Computed values

At the r2SCAN meta-GGA level, Hf$_4$ZnSnC$_2$ (P-6m2, no. 187) shows a real permittivity ε′ at 633 nm of -0.78 and an imaginary part of the dielectric function at 633 nm of 22.
At the r2SCAN meta-GGA level, β-Au$_7$Ga$_2$ shows a mean atomic volume of 17.2 Å³ per atom. In the lab, it shows a volume of 16.75 Å³/atom (diffraction).
At the r2SCAN+rVV10 level, the (100) surface of Rb2WS4 (Pnma) (ending in RbS2 over S, half a plane of W and Rb) shows an occupied surface-state energy relative to the VBM of 0.44 eV and an isotropic surface stress f (tensile positive) of 0.1 N/m.
At the r2SCAN meta-GGA level, La$_5$Al$_5$Sn (P-6m2, no. 187) shows a C11 of 103 GPa, a C12 of 39.8 GPa, a C13 of 27.7 GPa, a C33 of 126 GPa and a C44 of 27.6 GPa.
At the r2SCAN meta-GGA level, TiTa$_2$Ru$_3$ (P4/mmm, no. 123) shows a total DOS at the Fermi energy calculated with SOC of 0.81 per eV per atom and a binding energy per atom relative to free atoms (SOC included) of 6.85 eV per atom.
According to r2SCAN meta-GGA, NiPdGe2 (Pmc21) has a ⟨ε$_2$^inter⟩ (800–2500 nm) of 30.
At the r2SCAN meta-GGA level, Ca2ThSi8O20 (I422) (at 300 K) shows a 90% thermal conductivity accumulation frequency of 614 cm^-1.
According to HSE06 hybrid DFT, YPdIn (P-62m, no. 189) has a mean atomic volume of 21.8 Å³ per atom.
At the r2SCAN meta-GGA level, TiPt6Cu3 (P21/m) shows a NN Pt–Cu separation of 2.59 Å and a NN Ti–Pt separation of 2.62 Å.
According to dielectric-dependent PBE0, amorphous Hf0.8La0.2O1.9 on GaN (remark: a learned potential made the glass) has a theoretical E$_g$ (insulator) of 6.217 eV.
According to HSE06 + spin-orbit coupling, Ag$_3$SF (R3, no. 146) has a Seebeck tensor component S$_{aa}$ at 900 K without doping of -530 μV/K and a thermopower S (undoped, c direction, 900 K) of -357 μV/K.
At the r2SCAN+U level, perovskite TmCrO$_3$ shows a thulium 5d occupation number per atom of 1.2, a thulium 5d band centre (filled states only, valence band top at zero) of -3.90 eV, a chromium 3d occupation number per atom of 4.1, a chromium 3d band centre (filled states only, valence band top at zero) of -2.29 eV, an oxygen 2p occupation number per atom of 5.0 and an oxygen 2p band centre (filled states only, valence band top at zero) of -3.34 eV.
At the DFT (PBEsol) level, CoPt$_2$Ni (P4/mmm, no. 123) shows a lowest zone-centre optic mode frequency (negative when imaginary) of 107.2 cm^-1.
At the DFT (PBEsol) level, hexagonal La$_2$O$_3$ (P-3m1, no. 164) (uniaxial [1-100] strain of -1.5%) shows a mean atomic volume of 15.9 Å³ per atom. Experiment gives unstrained La2O3 (Ia-3) a volume of 18.62 Å³/atom (diffraction).
According to r2SCAN+rVV10, Ba$_4$PbCl$_{10}$ (R-3m, no. 166) has a highest lattice vibrational frequency of 210 cm^-1, a highest zone-center longitudinal optical phonon frequency of 210 cm^-1, a mean vibrational frequency of 123 cm^-1, a θ$_D$ (from mean phonon frequency) of 235 K, a maximum phonon gap width Δω$_{max}$ of 0 cm^-1 and a phonon zero-point energy E$_{ZP}$ of 22.8 meV atom⁻¹.
According to r2SCAN with HSE06 band edges, N on the O site (NO) in Sn$_5$W$_8$O$_{22}$ (P6$_3$/m, no. 176) (12i site, fractional coordinates 0.13, 0.72, 0.0, growth regime where this defect forms most readily) (remark: further charges may be stable) has a defect formation energy at the valence band maximum (q = -1) of 2.54 eV.